Simulation summary

r2SCAN predicts that Rb2KPuF6 (space group C2/m) has a volume per atom of 20.9 Å³ per atom.
PBEsol predicts that PdCd3 (space group Fmmm) has a volume per atom of 18.0 Å³ per atom.
r2SCAN gives La2InGa2 (space group Cmmm, #65) a volume per atom of 26.5 Å³ per atom.
PET-OMAD-S (machine-learned potential) gives Au7In2Ga2 (space group C2/m, #12) (15 GPa) a volume per atom of 16.6 Å³ per atom.
LDA gives ordered K2NaP0.5As0.5 (space group P-6m2, #187) a volume per atom of 28.6 Å³ per atom.
r²SCAN+U gives SrMo(BO3)2 (space group R-3, #148) a volume per atom of 11.8 Å³ per atom.
r2SCAN predicts that Y5B2 (space group Cmmm, #65) has a volume per atom of 24.6 Å³ per atom.
MACE-MPA-0 (machine-learned potential) gives Pb5S2SeTe2 (space group I4mm) (+1% biaxial strain in the (110) plane) a volume per atom of 32.3 Å³ per atom.
r2SCAN predicts that Na2Cu2NpS4 (space group C2/m) has a volume per atom of 19.9 Å³ per atom.
In the lab, Pt3Ag (Pm-3m) shows a volume of 14.83 Å³/atom (diffraction). LAK predicts that L1₂-ordered Pt3Ag has a volume per atom of 16.6 Å³ per atom.
r2SCAN gives Ca4RuSn (space group C2/c) a volume per atom of 29.3 Å³ per atom.
r²SCAN+SOC gives BaAu3Si (space group I4mm, #107) a volume per atom of 22.4 Å³ per atom.